Computed values

Crystal; Space group; System; Theory; Remark; Result; experiment
delta-Al3Ni2; -; +3% uniaxial strain along [0001]; DFT-r2SCAN; doubtful; E_strained − E_unstrained 10.65 meV/atom; -
AuIn2; Fm-3m; +0.5% uniaxial strain along [001]; DFT-r2SCAN; -; mean atomic volume 24 Å³ per atom; unstrained AuIn2 (Fm-3m): volume = 22.91 Å³/atom (diffraction)
tetragonal barium carbodiimide; -; -; DFT-r2SCAN; -; "high-frequency dielectric constant ε_∞ 3.70; lowest optical phonon frequency ω_opt(Γ) 91 1/cm; highest zone-centre vibrational frequency including the LO shift 2080 1/cm; mean infrared-active phonon frequency 156 1/cm"; -
WZ aluminium arsenide; -; -; HSE06@PBE; -; theoretical smallest direct gap 2.486 eV; AlAs (F-43m): smallest direct gap = 3.02 eV (300 K)
YAlC; Cmcm, orthorhombic; -; DFT-r2SCAN; -; color coordinate difference a* − b* -8; -
LaI2; C2/m; -; r²SCAN+rVV10; -; mean atomic volume 41 Å³ per atom; LaI2 (I4/mmm): volume = 35.81 Å³/atom (diffraction)
MgZn2O3; I-4m2, tetragonal; +2% biaxial strain in the (100) plane, other dimensions held; r²SCAN+D3(BJ); -; theoretical E_g 1.8 eV; MgZn2O3 (alloy, P63mc): band gap = 3.99 eV (film, optical transmission)
wurtzite cadmium(II) selenide; P63mc, hexagonal; at 3 GPa; PET-OMAD-S (machine-learned potential); -; "average lattice thermal conductivity at room temperature 3.874 W/(m·K); κ_lat ⊥ c at room temperature 3.641 W/(m·K); κ_L along the c axis at room temperature 4.341 W/(m·K); mean κ_lat of the monoisotopic crystal at room temperature 3.945 W/(m·K)"; "CdSe (P63mc) at ambient pressure: thermal conductivity = 9 W/(m K) (295 K); CdSe (hexagonal, P63mc) at ambient pressure: thermal conductivity = 6.9 W/(m K) (single crystal, along c); CdSe (hexagonal, point group 6mm, P63mc) at ambient pressure: thermal conductivity = 6.2 W/(m K) (single crystal, in the basal plane, 293 K)"
AlBN2; P21/c, monoclinic; compare: mixture; DFT-PBEsol; -; "GGA-PBEsol atomic volume 9.65 Å³ per atom; PBEsol formation energy -1.239 eV atom⁻¹"; -
GeSi5 (100); I-4m2, tetragonal; 3.9 Å film, hydrogen-capped; BLYP; -; theoretical E_g 2.3 eV; -
β-W-type Nb3In; -; -; DFT-r2SCAN; -; "calculated density 8.75 g/cc; energy of cohesion 5.48 eV atom⁻¹; density of states at the Fermi level 1.62 per eV per atom"; -
LaZrTaO6; P321, trigonal; -; DFT-PBEsol; -; calculated density 6.83 g/cc; -
NbSBr; R3m, rhombohedral; -; r²SCAN+D4; -; calculated density 5.40 g/cc; -
Au2InGa2Sn; P-4m2, tetragonal; -; r²SCAN+rVV10; -; "calculated density 9.97 g/cc; ΔE vs. competing phases 25 meV/atom; energy of cohesion 3.48 eV atom⁻¹; density of states at the Fermi level 0.29 per eV per atom"; -
KYS2; R-3m, rhombohedral; -; PBE0@PBE; -; theoretical E_g 4.1 eV; KYS2 (R-3m): band gap = 4.01 eV (doped, band edge in photoluminescence excitation)
Ta4AsP3; C2; -; DFT-PBEsol; -; "mean P–neighbor distance (6 nearest neighbors) 2.532 angstrom; mean As–neighbor distance (6 nearest neighbors) 2.561 angstrom"; -
t-zirconium(IV) oxide; -; -; DFT-r2SCAN; -; theoretical smallest direct gap 4.774 eV; ZrO2 (tetragonal, P42/nmc): smallest direct gap = 5.87 eV (film, nanostructure, 5 nm layers in Al2O3 nanolaminate, Al2O3 absorption subtracted, optical transmission and reflection)
ε-gallium monoselenide; -; two-dimensional crystal, 2 layers; DFT (LDA); -; cleavage energy 0.1 J/m^2; -
Cs2KRhCl6; Fm-3m, cubic; -; r²SCAN+rVV10; -; "calculated density 3.53 g/cc; ΔE vs. competing phases -2 meV/atom; energy of cohesion 3.44 eV atom⁻¹"; -
Cs3Ti2Br9; P63/mmc; -; r²SCAN+U+rVV10; -; "maximum local moment m_max 0.86 μ_B; net magnetization 0.00 T; energetic preference for ferromagnetism over the lowest-lying alternative ordering -19 meV per magnetic atom"; -
ordered HgS0.5Se0.5; P3m1, trigonal; -; Stillinger-Weber (force field); -; lowest Γ-point phonon frequency excluding acoustic modes (imaginary reported as negative) 49.95 1/cm; -
delafossite CuScO2; R-3m; -; DFT-HSE06; -; theoretical E_g (direct) 3.64 eV; optical gap = 3.88 eV (3-layer polytype, powder, UV-vis absorption spectra)
α-elemental tin; Fd-3m, cubic; -; DFT-PBEsol; without LO-TO splitting; highest-frequency Γ mode without LO–TO splitting 182 1/cm; Sn (diamond cubic (alpha-Sn), Fd-3m): highest zone-centre phonon = 198 cm⁻¹ (film, 300 K, Raman spectroscopy)
PaOsP; P-3m1; -; DFT-r2SCAN; -; "calculated density 13.64 g/cc; energy of cohesion 6.88 eV atom⁻¹; density of states at the Fermi level 0.41 per eV per atom"; -